Simulation summary

[r²SCAN+D3(BJ)-ATM] CO2 (space group P42/mnm), started as P41212: average volume per atom = 14.1 A^3/atom; vs lab value: CO2 (Pa-3): volume 14.82 Å³/atom (150 K, diffraction)
[r²SCAN] GaCo4Mn3 (space group I4/mmm): E_form = -0.16 eV/atom
[HSE06 with spin–orbit coupling] rutile SnO2 (space group P42/mnm), holes: Seebeck coefficient at 900 K and a carrier concentration of 1e+18 cm⁻³ = 712 μV/K, Seebeck coefficient at 900 K and a carrier concentration of 1e+19 cm⁻³ = 514 μV/K, Seebeck coefficient at 900 K and a carrier concentration of 1e+20 cm⁻³ = 320 μV/K, Seebeck coefficient at 900 K and a carrier concentration of 1e+21 cm⁻³ = 159 μV/K
[r²SCAN, quasi-harmonic to first order] HfBa2O4 (space group I4/mmm): average linear CTE at room temperature (r2SCAN) = 9.4 ppm/K, mean linear CTE (300–1000 K, r2SCAN) = 10.2 ppm/K, average Grüneisen parameter at room temperature (r2SCAN) = 1.55, α_V B_T (300 K, r²SCAN) = 3.29 MPa/K, r2SCAN lattice thermal expansion coefficient (1/a)(da/dT) at room temperature = 8.0 ppm/K, α_b (300 K, r2SCAN) = 8.0 ppm/K